Computed values

[PET-MAD, harmonic, on a structure that the potential relaxed and DFT didn't] Sr₃SnOS₄ in Pca2₁: wavenumber of the lowest-lying q = 0 optical phonon computed with an ML potential (negative for an unstable mode) = 52 1/cm, highest Γ-point phonon frequency without LO-TO splitting (machine-learning potential) = 639 1/cm, minimum phonon frequency over cell-doubling q-points with a machine-learned interatomic potential (negative values denote imaginary frequencies) = 34 1/cm, largest imaginary phonon frequency from a machine-learning potential (given as negative, 0 if none) = 0 1/cm, phonon ω_max (MLIP) = 642 1/cm, first moment of the normalised phonon DOS from a machine-learned potential = 194 1/cm
[PET-MAD, harmonic, on a structure that the potential relaxed and DFT didn't] MgSc3GeN5 in Pm: wavenumber of the lowest-lying q = 0 optical phonon computed with an ML potential (negative for an unstable mode) = -107 1/cm, highest Γ-point phonon frequency without LO-TO splitting (machine-learning potential) = 838 1/cm, minimum phonon frequency over cell-doubling q-points with a machine-learned interatomic potential (negative values denote imaginary frequencies) = -107 1/cm, largest imaginary phonon frequency from a machine-learning potential (given as negative, 0 if none) = -107 1/cm, phonon ω_max (MLIP) = 838 1/cm
[a learned potential, harmonic, on a structure that the potential relaxed and DFT didn't] TeO₂ in P2₁2₁2₁: wavenumber of the lowest-lying q = 0 optical phonon computed with an ML potential (negative for an unstable mode) = 40 1/cm, highest Γ-point phonon frequency without LO-TO splitting (machine-learning potential) = 800 1/cm, minimum phonon frequency over cell-doubling q-points with a machine-learned interatomic potential (negative values denote imaginary frequencies) = -11 1/cm, largest imaginary phonon frequency from a machine-learning potential (given as negative, 0 if none) = -11 1/cm, phonon ω_max (MLIP) = 842 1/cm; vs experiment: TeO2 (alpha-TeO2 tetragonal, P41212): highest zone-centre phonon = 784 cm⁻¹ (single crystal, polarized Raman)